Simulation summary

compound, symmetry, system, functional, remark, result, experiment
trigonal Ba₃Ga₂TiO₈, "P-3m1, No. 164", -, r2SCAN, -, m_e* in the ab plane 3.2 mₑ; electron effective mass m_e* along the c direction 15 mₑ, -
monoclinic Ca₂Pd₂Ga, "C2/c, No. 15", "neutral Vac_Pd defect, Pd-rich", r2SCAN, -, defect formation energy without geometry optimisation 2.05 eV; change in net magnetic moment 0.0 μ_B, -
full-Heusler HfNi₂Sn (110), -, slab thickness = 6.6 Å, HSE06, -, calculated E_gap 0.0 eV, "bulk HfNi2Sn (Heusler, Fm-3m): band gap 0 eV (a metal, no gap)"
orthorhombic CoAsS, "Pmn2₁, No. 31", "Cl_S defect, optimal growth conditions for forming the defect", r2SCAN with HSE06 band edges, further charges may be stable, defect formation energy of the +1 charge state for E_F at the valence band edge 1.16 eV; defect formation energy of the 0 charge state for E_F at the valence band edge 1.95 eV, -
chalcopyrite BeSnP₂, -, -, r2SCAN+SOC, -, undoped Seebeck coefficient α at 600 K (scattering rate ∝ DOS) -112 uV/K; undoped Seebeck coefficient α at 900 K (scattering rate ∝ DOS) -97 uV/K, -
monoclinic AgPtTe₄, "P2/m, No. 10", -, r2SCAN+rVV10, -, bare intraband plasma frequency ħω_p 4.09 eV; minimum unscreened plasma energy over polarizations 3.31 eV; lowest plasmon energy 17.56 eV; plasmonic figure of merit −ε′/ε″ at 633 nm 0.37; solar absorptance α_s (opaque) 33 %; visible transmittance T_vis at a film thickness of 10 nm 19 %, -
rhombohedral Ni₄Pt₃, "R3, No. 146", -, r2SCAN, -, "unsigned on-site spin magnetic moment (Ni, w/ SOC) 0.90 μ_B; unsigned on-site spin magnetic moment (Pt, w/ SOC) 0.35 μ_B; net spin moment with SOC 4.29 μB per formula unit", -
monoclinic YBrCl₂, "C2/m, No. 12", -, HSE06, -, calculated monolayer band gap 5.77 eV, -
Ge₂SeTe, -, "2D slab, +1.5% in-plane biaxial strain", LDA, -, calculated E_gap 0.7 eV, -
trigonal ZrSn₂S₆, "P-31m, No. 162", -, HSE06, -, calculated E_gap 1.4 eV, -
hexagonal CaNi₂Si, "P6₃/mmc, No. 194", -, r2SCAN, -, phonon free energy at 50 K 38 meV atom⁻¹; phonon free energy at 100 K 35 meV atom⁻¹; phonon free energy at 200 K 20 meV atom⁻¹; phonon free energy at 298 K -5 meV atom⁻¹; phonon free energy at 600 K -124 meV atom⁻¹; phonon free energy at 1000 K -341 meV atom⁻¹, -
trigonal Nb₂C, "P-3m1, No. 164", -, HSE06, -, calculated E_gap 0.0 eV, "NbC0.5 (alloy, orthorhombic): band gap 0 eV (a metal, no gap)"
TlBa2NpO6, C2/m, -, r2SCAN, -, r²SCAN bandgap excluding SOC 0.73 eV, -
orthorhombic LaV₃O₉, "C222₁, No. 20", -, r2SCAN, -, energy above the ground-state hull 34 meV atom⁻¹; crystal binding energy relative to isolated atoms 6.16 eV/atom; mass per unit volume 3.44 g cm⁻³, -
tetragonal ScCo₂B₂, "I4/mmm, No. 139", -, r2SCAN, -, shear modulus μ 139 GPa; elastic modulus (E) 334 GPa, -
rhombohedral La₂MgPdO₆, "R-3, No. 148", -, r2SCAN, -, shortest Pd–O distance 1.99 Å; shortest Mg–O distance 2.04 Å; shortest La–O distance 2.40 Å, -
trigonal Pd₇Cu₄Ga, "P-3m1, No. 164", -, r2SCAN, -, imaginary part of the interband dielectric function at 0.5 eV 76; imaginary part of the interband dielectric function at 0.75 eV 45; imaginary part of the interband dielectric function at 1 eV 35; imaginary part of the interband dielectric function at 1.25 eV 29; imaginary part of the interband dielectric function at 1.5 eV 25; imaginary part of the interband dielectric function at 2 eV 16, -
orthorhombic MgTaPt₂, "Pmm2, No. 25", -, r2SCAN, -, volume per atom 16 A^3/atom, -
tetragonal Ba₂Fe₂O₅, "P4/mmm, No. 123", -, SCAN, not the ground state, DOS within ~0.2 eV of E_F 0.343 states/eV per atom; spin polarization near E_F -69.82 %; maximum site-projected spin moment 3.942 μ_B, "BaFeO2.5 (monoclinic vacancy-ordered perovskite, P21/c): ordered moment 3.8 μB (for Fe, 300 K, neutron powder diffraction)"
trigonal AgMgAlF₆, "P-31c, No. 163", n-type conduction, HSE06+SOC, -, peak thermoelectric power factor per relaxation time at 300 K 3.1 ×10¹⁰ W/(m K² s), -
monoclinic Cs₂NiAtO₆, "C2/m, No. 12", -, r2SCAN+U, -, Ni quadrupolar coupling constant C_Q (absolute value) 16.0 MHz; highest NQR transition frequency for Ni 8.86 MHz; V_zz(At) -19.8 ×10²¹ V/m²; η_Q(At) 0.09, -
monoclinic Y₃Cu₄Zn₂, "C2/m, No. 12", -, r2SCAN, -, Y 4d contribution to N(E_F) in states per eV per Y atom 1.12; Cu 3d contribution to N(E_F) in states per eV per Cu atom 0.092; Zn 3d contribution to N(E_F) in states per eV per Zn atom 0.010, -
tetragonal LiTi₄N₅, "I4/m, No. 87", -, PBEsol, -, shear modulus μ 200 GPa; elastic modulus (E) 479 GPa, -
monoclinic Ba₃Sn₂P₄, "P2₁/c, No. 14", -, HSE06, -, calculated E_gap 1.4 eV, -